First-principles data

HSE06 run on LiRuSe3 [R-3] finished: calculated band gap Eg = 0.00 eV
HSE06 run on SrMo0.25Ge0.75O3 [Pm-3m], random substitutional alloy finished: calculated band gap Eg = 1.17 eV
r²SCAN run on YAgZn [C2/m] finished: modulus of rigidity = 21.8 GPa, Young's modulus of elasticity = 59.6 GPa, Poisson's ratio = 0.37, volumetric mass density = 6.97 g/cm³, bulk modulus under hydrostatic loading = 75.6 GPa, A^U = 0.80
r2SCAN+rVV10 run on C6H6N4S2 [P21/c] finished: nearest-neighbour bond length d(H–N) = 1.01 angstrom, nearest-neighbour bond length d(C–H) = 1.08 angstrom, nearest-neighbour bond length d(C–N) = 1.31 angstrom, nearest-neighbour C–C distance = 1.37 angstrom, nearest-neighbour bond length d(C–S) = 1.72 angstrom
r²SCAN run on Ir3Zn5 [Cmmm] finished: Bader partial charge averaged over Ir sites = -0.79 e, Bader partial charge averaged over Zn sites = 0.47 e
r2SCAN with HSE06 band edges run on Aurivillius-phase SrBi2Nb2O9 [Cmc21], Vac_O, Wyckoff position 4a (0, 0.3, 0.46) (remark: further charges may be stable) finished: charge-state transition level (2+/+) referenced to the VBM = 3.31 eV
HSE06 run on ZrSiC2 [P3m1], In_Zr, sublattice concentration 1/9 (remark: doubtful: it includes the strain energy of another functional's geometry) finished: substitutional energy = 3.49 eV
r2SCAN+rVV10 run on Rb3K2AuP2 [R-3m] finished: ab-plane hole mass = 3.0 m₀, hole mass parallel to the c-axis = 1.5 m₀
MS0 run on Cs2NaAlF6 [Fm-3m] finished: enthalpy of formation = -3.22 eV atom⁻¹
MACE-MPA-0 (machine-learned potential) run on Sc6Ga2O [Fm-3m] (remark: without LO-TO splitting) finished: highest Γ-point phonon frequency = 408 1/cm
r²SCAN run on CaY2BeO5 [Pnma], (011) face finished: surface IP = 5.52 eV
r²SCAN run on MnN [F-43m] finished: compression modulus = 157 GPa; vs experiment: MnN (I4/mmm): bulk modulus 173 GPa (powder, X-ray diffraction in a diamond anvil cell)
r²SCAN run on ZrCrIn5 [P4/mmm] finished: ⟨V_Bader⟩(Zr) = 17.9 Å³, ⟨V_Bader⟩(Cr) = 14.5 Å³, ⟨V_Bader⟩(In) = 24.9 Å³
r²SCAN run on Ta8Nb21 [I4/m] finished: Bader partial charge averaged over Ta sites = -0.11 e, Bader partial charge averaged over Nb sites = 0.04 e
HSE06 run on Cs2ZnSiSe4 [Fddd] finished: calculated smallest direct gap = 3.54 eV, calculated SOC-corrected band gap = 3.49 eV
r2SCAN + SOC run on KNa4BiO5 [C2/m] finished: spin-splitting energy ΔE (VB) = 0.00 meV, coefficient α of the SOC-induced valence-band spin splitting = 0.00 eV Å, conduction-band spin splitting = 0.00 meV, conduction-band spin-splitting coefficient α = 0.00 eV Å